Calculations on cubic TlF in Fm-3m, No. 225 with rev-vdW-DF2 yield a computed minimum vertical gap between the valence and conduction bands of 2.10 eV. Calculations on K3TmV2O8 in P-3m1 with HSE06 (remark: 4f levels left out) yield a computed minimum vertical gap between the valence and conduction bands of 5.10 eV. With HSE06, we obtain for Li2CeBr6 in P-31m a computed minimum vertical gap between the valence and conduction bands of 2.30 eV. With r2SCAN, we obtain for rhombohedral SrCO₃ in R32, No. 155 a computed minimum vertical gap between the valence and conduction bands of 5.35 eV. Calculations on rhombohedral PbI₄ in R-3m, No. 166 with HSE06 yield a computed minimum vertical gap between the valence and conduction bands of 1.63 eV. Calculations on CsRbPtC2 in P-3m1 with HSE06 yield a computed minimum vertical gap between the valence and conduction bands of 1.87 eV. With r2SCAN+rVV10, we obtain for cubic ReSeS in F-43m, No. 216 (non-spin-polarized) a computed minimum vertical gap between the valence and conduction bands of 1.22 eV. As measured, ReSeS (alloy, P-1) has an optical gap of 1.39 eV (exciton peak in optical absorption). Calculations on HoGa3(BO3)4 in R32 with HSE06 (remark: 4f levels left out) yield a computed minimum vertical gap between the valence and conduction bands of 7.03 eV. Calculations on orthorhombic Al₂TaO₄(PO₄) in P222₁, No. 17 with r2SCAN+rVV10 yield a computed minimum vertical gap between the valence and conduction bands of 5.52 eV. With HSE06, we obtain for MnS in P63/mmc a computed minimum vertical gap between the valence and conduction bands of 3.23 eV. With HSE06, we obtain for Sr4SbAsO in I4mm a computed minimum vertical gap between the valence and conduction bands of 1.80 eV. Calculations on tetragonal LiYS₂ in I4₁/amd, No. 141 with r2SCAN yield a computed minimum vertical gap between the valence and conduction bands of 2.42 eV. Calculations on K2Pt3Se4 in Fmmm with HSE06 yield a computed minimum vertical gap between the valence and conduction bands of 1.95 eV. With HSE06, we obtain for tetragonal KIO₄ in I4₁/a, No. 88 a computed minimum vertical gap between the valence and conduction bands of 4.61 eV and a ρ_calc of 3.56 g/cm3. As measured, it has a density of 3.62 g/cm³. With HSE06, we obtain for monoclinic NOF₃ in Cc, No. 9 a computed minimum vertical gap between the valence and conduction bands of 7.71 eV. Calculations on monoclinic KLuZrSe₄ in P2/m, No. 10 with HSE06 yield a computed minimum vertical gap between the valence and conduction bands of 1.72 eV.